DFT results

r2SCAN+U shifted to the HSE06 gap gives MnFr2F5 (P4/mmm) an onset of direct absorption at 1 per μm of 6.23 eV, a theoretical onset above band gap of 2.12 eV, an onset of direct absorption at 10 per μm of 6.95 eV, a direct absorption at 589 nm of 0.00 per μm and an efficiency of an ideal solar cell 0.5 μm thick by direct absorption of 0.0 %.

LDA gives InKP2S7 (C2) (under 0.5 GPa pressure) a volume of 22.8 Å³/atom. Measurements on InKP2S7 (C2) at ambient pressure find a volume of 24.74 Å³/atom (diffraction).

HSE06 predicts that potassium hypophosphite (C2/c) has a theoretical band gap of 6.80 eV.

HSE06+D3 predicts that ScHOSe (Cmc2_1) has a volume of 17.1 Å³/atom.

r2SCAN gives Ag6Se2F (C2/m) a reflectance (450 nm) of 37 %, a reflectance (550 nm) of 36 %, a reflectance (633 nm) of 37 % and a reflectance (650 nm) of 37 %.

r2SCAN gives Al4Zr3C6 (R-3m) a phonon energy below which half of the resistivity at 77 K lies of 20 meV.

r2SCAN gives ScMg3N3 (Pnma) a density of 3.04 g/cm³, an energy above competing phases of 241 meV/atom and a cohesive energy of 4.40 eV/atom.

HSE06 predicts that RuZnLaBaO6 (I-4) has a theoretical least direct gap of 2.68 eV.